Computed values

ZnInON (space group Pmc2$_1$), at T = 600 K by r²SCAN -> lattice thermal conductivity (k$_L$) 12 W m-1 K-1, isotope-pure lattice thermal conductivity (LTC) 12 W m-1 K-1, κ$_{lat}$ (grain size 100 nm) 7.2 W m-1 K-1, thermal diffusivity of the lattice 4.2 mm²/s, constant-volume heat capacity 2.85 MJ/(m³ K), heat-capacity-weighted phonon–phonon linewidth in per cent of frequency 2.4
cesium tetrafluoromanganate(II) (space group I4/mmm), at T = 300 K by r2SCAN+U -> lattice thermal conductivity (k$_L$) 1.7 W m-1 K-1, isotope-pure lattice thermal conductivity (LTC) 1.7 W m-1 K-1, κ$_{lat}$ (grain size 100 nm) 1.3 W m-1 K-1, thermal diffusivity of the lattice 0.87 mm²/s, constant-volume heat capacity 1.96 MJ/(m³ K), heat-capacity-weighted phonon–phonon linewidth in per cent of frequency 5.6
spinel Dy$_2$CdS$_4$, at T = 300 K by r2SCAN+rVV10 -> lattice thermal conductivity (k$_L$) 5.5 W m-1 K-1, isotope-pure lattice thermal conductivity (LTC) 5.6 W m-1 K-1, κ$_{lat}$ (grain size 100 nm) 2.5 W m-1 K-1, thermal diffusivity of the lattice 3.6 mm²/s, constant-volume heat capacity 1.54 MJ/(m³ K), heat-capacity-weighted phonon–phonon linewidth in per cent of frequency 1.8
chromium niobate (space group I4$_1$md), at T = 300 K by r2SCAN+U -> phononic part of the thermal conductivity for heat flow along the crystallographic a axis 9.2 W m-1 K-1, LTC along the b-axis 9.2 W m-1 K-1, κ$_L$,c 10 W m-1 K-1
hexagonal lanthanum(III) bromide, at T = 600 K by r2SCAN+rVV10 -> phononic part of the thermal conductivity for heat flow along the crystallographic a axis 0.74 W m-1 K-1, LTC along the b-axis 0.74 W m-1 K-1, κ$_L$,c 1.4 W m-1 K-1
Tm$_2$Cu(SO$_4$)$_2$(TeO$_3$)$_2$ (space group P$\bar{1}$), at T = 300 K by r²SCAN -> phononic part of the thermal conductivity for heat flow along the crystallographic a axis 2.5 W m-1 K-1, LTC along the b-axis 1.7 W m-1 K-1, κ$_L$,c 1.8 W m-1 K-1
ScPSe2S2 (space group P-1), at 300 K by r2SCAN+rVV10 -> lattice thermal conductivity (k$_L$) 2.2 W m-1 K-1, isotope-pure lattice thermal conductivity (LTC) 2.2 W m-1 K-1, κ$_{lat}$ (grain size 100 nm) 1.6 W m-1 K-1, thermal diffusivity of the lattice 1.4 mm²/s, constant-volume heat capacity 1.53 MJ/(m³ K), heat-capacity-weighted phonon–phonon linewidth in per cent of frequency 2.0
LiPdGaF$_6$ (space group P$\bar{3}$1c), at T = 300 K by r²SCAN -> phononic part of the thermal conductivity for heat flow along the crystallographic a axis 5.7 W m-1 K-1, LTC along the b-axis 5.7 W m-1 K-1, κ$_L$,c 6.0 W m-1 K-1
BaCaS$_2$ (space group R$\bar{3}$m), at T = 300 K by r2SCAN+rVV10 -> phononic part of the thermal conductivity for heat flow along the crystallographic a axis 5.2 W m-1 K-1, LTC along the b-axis 5.2 W m-1 K-1, κ$_L$,c 4.6 W m-1 K-1
germanium(IV) sulfide (space group P4$_2$/nmc), at T = 600 K by r2SCAN+rVV10 -> phononic part of the thermal conductivity for heat flow along the crystallographic a axis 17 W m-1 K-1, LTC along the b-axis 17 W m-1 K-1, κ$_L$,c 0.64 W m-1 K-1
Ba$_2$CoSi$_2$O$_7$ (space group C2/c), at T = 600 K by r2SCAN+U -> lattice thermal conductivity (k$_L$) 1.6 W m-1 K-1, isotope-pure lattice thermal conductivity (LTC) 1.6 W m-1 K-1, κ$_{lat}$ (grain size 100 nm) 1.4 W m-1 K-1, thermal diffusivity of the lattice 0.66 mm²/s, constant-volume heat capacity 2.49 MJ/(m³ K), heat-capacity-weighted phonon–phonon linewidth in per cent of frequency 5.7
LiHoW2O8 (space group P2/c), at 300 K by r²SCAN -> phononic part of the thermal conductivity for heat flow along the crystallographic a axis 2.0 W m-1 K-1, LTC along the b-axis 1.0 W m-1 K-1, κ$_L$,c 1.5 W m-1 K-1
CaMgSe$_2$ (space group R$\bar{3}$m), at T = 600 K by r²SCAN -> phononic part of the thermal conductivity for heat flow along the crystallographic a axis 2.5 W m-1 K-1, LTC along the b-axis 2.5 W m-1 K-1, κ$_L$,c 3.0 W m-1 K-1
Na2PdO3 (space group C2/m), at 600 K by r²SCAN -> phononic part of the thermal conductivity for heat flow along the crystallographic a axis 6.7 W m-1 K-1, LTC along the b-axis 5.7 W m-1 K-1, κ$_L$,c 3.5 W m-1 K-1
WCoO₃F₂ (space group Cmcm, #63), 300 K by r2SCAN+U -> phononic part of the thermal conductivity for heat flow along the crystallographic a axis 2.8 W m-1 K-1, LTC along the b-axis 2.1 W m-1 K-1, κ$_L$,c 1.9 W m-1 K-1
YMnAlS$_4$ (space group Imma), at T = 300 K by r²SCAN -> lattice thermal conductivity (k$_L$) 3.8 W m-1 K-1, isotope-pure lattice thermal conductivity (LTC) 3.8 W m-1 K-1, κ$_{lat}$ (grain size 100 nm) 2.2 W m-1 K-1, thermal diffusivity of the lattice 2.1 mm²/s, constant-volume heat capacity 1.75 MJ/(m³ K), heat-capacity-weighted phonon–phonon linewidth in per cent of frequency 3.0
CdZnTeSe (space group I2$_1$2$_1$2$_1$), at T = 300 K by r2SCAN+rVV10 -> lattice thermal conductivity (k$_L$) 4.2 W m-1 K-1, isotope-pure lattice thermal conductivity (LTC) 4.3 W m-1 K-1, κ$_{lat}$ (grain size 100 nm) 2.2 W m-1 K-1, thermal diffusivity of the lattice 3.0 mm²/s, constant-volume heat capacity 1.42 MJ/(m³ K), heat-capacity-weighted phonon–phonon linewidth in per cent of frequency 1.8
SrMg2(AsO4)2 (space group P-1), at 600 K by r²SCAN -> phononic part of the thermal conductivity for heat flow along the crystallographic a axis 2.0 W m-1 K-1, LTC along the b-axis 1.4 W m-1 K-1, κ$_L$,c 1.5 W m-1 K-1
RbMg$_4$Sb$_3$ (space group P4/mmm), at T = 300 K by r2SCAN+rVV10 -> lattice thermal conductivity (k$_L$) 1.9 W m-1 K-1, isotope-pure lattice thermal conductivity (LTC) 2.0 W m-1 K-1, κ$_{lat}$ (grain size 100 nm) 1.5 W m-1 K-1, thermal diffusivity of the lattice 1.5 mm²/s, constant-volume heat capacity 1.28 MJ/(m³ K), heat-capacity-weighted phonon–phonon linewidth in per cent of frequency 2.1
BiGaAl2S6 (space group C2/c), at 300 K by r2SCAN+rVV10 -> lattice thermal conductivity (k$_L$) 1.2 W m-1 K-1, isotope-pure lattice thermal conductivity (LTC) 1.2 W m-1 K-1, κ$_{lat}$ (grain size 100 nm) 1.0 W m-1 K-1, thermal diffusivity of the lattice 0.83 mm²/s, constant-volume heat capacity 1.49 MJ/(m³ K), heat-capacity-weighted phonon–phonon linewidth in per cent of frequency 2.5
Zn$_2$CoTeO$_6$ (space group C2/c), at T = 600 K by r2SCAN+U -> phononic part of the thermal conductivity for heat flow along the crystallographic a axis 3.9 W m-1 K-1, LTC along the b-axis 5.5 W m-1 K-1, κ$_L$,c 6.3 W m-1 K-1
AgBiO$_2$ (space group P2$_1$/m), at T = 600 K by r2SCAN+rVV10 -> LTC along the b-axis 2.9 W m-1 K-1
tetragonal TlInTe2 (space group I4/mcm), at 300 K by r2SCAN+rVV10 -> phononic part of the thermal conductivity for heat flow along the crystallographic a axis 0.30 W m-1 K-1, LTC along the b-axis 0.30 W m-1 K-1, κ$_L$,c 0.99 W m-1 K-1; vs experiment: thermal conductivity = 0.5 W/(m K) (295 K)
Mg$_4$SnGe (space group R$\bar{3}$m), at T = 600 K by r²SCAN -> phononic part of the thermal conductivity for heat flow along the crystallographic a axis 2.9 W m-1 K-1, LTC along the b-axis 2.9 W m-1 K-1, κ$_L$,c 2.6 W m-1 K-1
bismoclite (bismuth chloride oxide), at T = 600 K by r2SCAN+rVV10 -> phononic part of the thermal conductivity for heat flow along the crystallographic a axis 2.6 W m-1 K-1, LTC along the b-axis 2.6 W m-1 K-1, κ$_L$,c 0.73 W m-1 K-1
NiGa2Te4 (space group P1), at 600 K by r2SCAN+rVV10 -> phononic part of the thermal conductivity for heat flow along the crystallographic a axis 1.2 W m-1 K-1, LTC along the b-axis 1.2 W m-1 K-1, κ$_L$,c 1.4 W m-1 K-1
Bi$_3$GaS$_6$ (space group Cmc2$_1$), at T = 300 K by r2SCAN+rVV10 -> phononic part of the thermal conductivity for heat flow along the crystallographic a axis 0.64 W m-1 K-1, LTC along the b-axis 0.50 W m-1 K-1, κ$_L$,c 0.75 W m-1 K-1
CaCr$_2$Se$_4$ (space group P2/m), at T = 300 K by r²SCAN -> lattice thermal conductivity (k$_L$) 6.8 W m-1 K-1, isotope-pure lattice thermal conductivity (LTC) 7.0 W m-1 K-1, κ$_{lat}$ (grain size 100 nm) 5.0 W m-1 K-1, thermal diffusivity of the lattice 4.0 mm²/s, constant-volume heat capacity 1.70 MJ/(m³ K), heat-capacity-weighted phonon–phonon linewidth in per cent of frequency 0.98
IrP$_2$O$_7$ (space group P$\bar{1}$), at T = 300 K by r²SCAN -> lattice thermal conductivity (k$_L$) 7.2 W m-1 K-1, isotope-pure lattice thermal conductivity (LTC) 7.3 W m-1 K-1, κ$_{lat}$ (grain size 100 nm) 4.6 W m-1 K-1, thermal diffusivity of the lattice 3.5 mm²/s, constant-volume heat capacity 2.06 MJ/(m³ K), heat-capacity-weighted phonon–phonon linewidth in per cent of frequency 1.4
NaBa$_3$SbO$_6$ (space group R$\bar{3}$c), at T = 300 K by r²SCAN -> phononic part of the thermal conductivity for heat flow along the crystallographic a axis 3.6 W m-1 K-1, LTC along the b-axis 3.6 W m-1 K-1, κ$_L$,c 4.6 W m-1 K-1
aluminium vanadate (space group P$\bar{1}$), at T = 600 K by r²SCAN -> phononic part of the thermal conductivity for heat flow along the crystallographic a axis 4.4 W m-1 K-1, LTC along the b-axis 4.2 W m-1 K-1, κ$_L$,c 3.7 W m-1 K-1
CdS (space group R3m), at 300 K by r2SCAN+rVV10 -> phononic part of the thermal conductivity for heat flow along the crystallographic a axis 9.8 W m-1 K-1, LTC along the b-axis 9.8 W m-1 K-1, κ$_L$,c 9.4 W m-1 K-1; vs experiment: CdS (greenockite, P63mc): thermal conductivity = 14 W/(m K) (in the basal plane); CdS (phase not stated): thermal conductivity = 0.2 W/(cm K) (along c, 300 K, lattice part)